Computed values

With r2SCAN with HSE06 band edges, we obtain for the interface between TiCu2Al and InP(110) (remark: this method failed its lab check) a barrier height ΦBn of 0.13 eV and a barrier height ΦBp of 1.21 eV.

With r2SCAN+rVV10, we obtain for the 57Fe Mössbauer resonance in C22H30FeO4 (P-1) a Fe Mössbauer isomer shift with respect to α-iron of 0.42 mm/s, a quadrupolar splitting for Fe of 2.05 mm/s, an iron electric field gradient (Vzz) of 12.3 ×10²¹ V/m² and an EFG asymmetry (Fe) of 0.02.

With r2SCAN+D3(BJ), we obtain for YbSi3 (I4/mmm) a DOS within ~0.4 eV of EF of 0.728 states/eV per atom.

Calculations on ordered TiGe0.5Si0.5 (P2_1/m) with DFT-r2SCAN yield an elastic shear modulus of 91.6 GPa, an E of 227 GPa, a negative ratio of transverse to axial strain of 0.24, a calculated density of 5.32 g/cm³, a bulk modulus (K) of 145 GPa and a Ranganathan–Ostoja-Starzewski anisotropy index of 0.39.

Calculations on Ca3BeN2O (P4/mmm) with DFT-PBEsol yield a static εr of 16.

With r2SCAN+U, we obtain for Cu2VO4(OH) (P2_12_12_1) a maximum spin moment within an atomic sphere of 0.73 μB, an avg. spin splitting (VBM − 1 eV to VBM) of 0.007 eV, an average spin splitting in the lowest 1 eV of unoccupied states of 0.00 eV and an energy of the lowest competing magnetic order relative to the lowest altermagnetic order of 0.2 meV per magnetic atom.

Calculations on CO2 (Pbcn) (at 6 GPa) with DFT (LDA) yield a volume of 10 Å³ per atom. In experiments on CO2 (Pa-3) at ambient pressure, the volume is 14.82 Å³/atom (150 K, diffraction).

Calculations on amorphous Si66Al12P12Y10 oxide with r2SCAN+rVV10 (remark: a learned potential made the glass) yield a clamped-ion relative permittivity of 2.34 and a static dielectric constant of 5.28.

Calculations on SrNiCuGe (R3m) with DFT-r2SCAN yield a B0 of 73 GPa.

With PBE0, we obtain for Na3PuO4 (Fmmm) a volume of 13 Å³ per atom. When it is measured, the volume is 13.32 Å³/atom (298 K, diffraction).

With r2SCAN+rVV10, we obtain for SrIn2NpCl8 (P2/m) an average QTAIM atomic volume of Sr of 18.7 Å3, an average QTAIM atomic volume of In of 23.6 Å3, an average QTAIM atomic volume of Np of 20.3 Å3 and an average QTAIM atomic volume of Cl of 29.3 Å3.

Calculations on a Ta-on-Ge substitution (Ta(Ge)) in α-GeTe (R3m) with r2SCAN+rVV10 with HSE06 band edges yield an ε(2+/3+) − Ev of 0.16 eV, an Ec − ε(2+/3+) of 0.56 eV, an ε(+/2+) − Ev of 0.26 eV, an Ec − ε(+/2+) of 0.47 eV, an ε(0/+) − Ev of 0.44 eV and an Ec − ε(0/+) of 0.29 eV.

With DFT-HSE06, we obtain for Ba3P2 (P-3m1) a computed direct gap Eg^dir of 1.00 eV and a computed Eg (with SOC) of 0.82 eV.

Calculations on ZrCuAl (Imma) (-1.5% uniaxial strain along [010]) with DFT-r2SCAN yield a volume of 16 Å³ per atom.

With DFT-r2SCAN, we obtain for BaCuInS3 (Cmcm) an elastic stiffness C44 of 16.5 GPa, an elastic stiffness C55 of 23.0 GPa and an elastic stiffness C66 of 30.6 GPa.

With DFT-HSE06, we obtain for SrAs2O6 (C2/c) a computed VBM–CBM gap of 4.9 eV.